Formula  Symmetry  System  Method  Remark  Calculated band gap [eV]  measured
tetragonal NaAg2PS4  I-42m, #121  -  HSE  -  2.73  -
tetragonal TiWGe  I4mm, #107  -  HSE  -  0.00  -
tetragonal Cs2SnI2Cl4  I4/mmm, #139  -  HSE  -  2.18  -
Nb5S8  C2/m  -  HSE  -  0.00  -
orthorhombic La4O4TeS  Cmmm, #65  -  HSE  -  3.27  -
triclinic CsHg2AuCl8  P-1, #2  -  r2SCAN+rVV10  -  1.78  -
NaO2Cl  C2/c  (100) surface, 5.8 Å film  HSE  -  4.93  -
monoclinic Ru4Rh3Pt2  C2/m, #12  -  r²SCAN  -  0.00  -
monoclinic CaBiCuS3  P2_1/m, #11  -  HSE  -  1.97  -
orthorhombic C7H6N2O2S  Pna2_1, #33  -  r2SCAN+rVV10  -  1.57  -
monoclinic C7H18N2O6  P2_1, #4  -  r2SCAN+rVV10  -  4.07  -
AuGaSe2  C2/m  -  GGA-PBEsol  -  0.00  -
orthorhombic DyWN3  Pna2_1, #33  -  HSE  4f levels left out  2.12  -
tetragonal TiTaBi  P4/nmm, #129  -  r2SCAN+rVV10  -  0.00  -
hexagonal NaIF2  P6_3/mmc, #194  -  HSE  -  1.86  -
trigonal VW3Se7Te  P3m1, #156  -  HSE06+D3(BJ)  -  0.00  -
trigonal SrCrF6  P312, #149  -  PBEsol+SOC  -  0.00  -
rhombohedral Hg3ZnSe2Te2  R3m, #160  constrained to the Cd3ZnSe2Te2 lattice  optB88-vdW  -  0.00  -
RbNdS2  R-3m  -  PBEsol+SOC  doubtful  0.30  -
TiTa4W5  P4/mmm  -  LAK  -  0.00  -
3C-silver  -  +2% uniaxial deformation along [110], cell otherwise fixed  HSE  -  0.00  unstrained Ag (Fm-3m): band gap 0 eV (a metal, no gap)
monoclinic Sr2CrNbO6  C2/m, #12  AFM, alternating (010) planes  GGA-PBEsol  -  0.45  Sr2CrNbO6 (Fm-3m): band gap 2.36 eV (diffuse reflectance)
Cd2TiO4  P4322  -  HLE17  -  2.89  -
Rb3IrO4  I4/mmm  -  HSE  -  1.74  -
monoclinic K2Pm2ZrS6  C2/m, #12  -  r2SCAN+rVV10  4f levels left out  2.23  -
fcc erbium trihydride  -  -  r²SCAN  4f levels left out  0.00  -
antifluorite K2O  Fm-3m  -  HSE  -  3.15  -
trigonal Ce2NpO6  P-3m1, #164  -  HSE  -  1.97  -
ZnCdSeTe  P3m1  -  GLLB-SC  -  1.50  -
rhombohedral SnHfS4  R3m, #160  -  HSE06+D3(BJ)  -  0.92  -
Sr2NiAg  P63/mmc  on the lattice of Sr2NiCu  r2SCAN+rVV10  -  0.00  -
orthorhombic Pt2AlCrO8  Immm, #71  -  HSE  -  0.00  -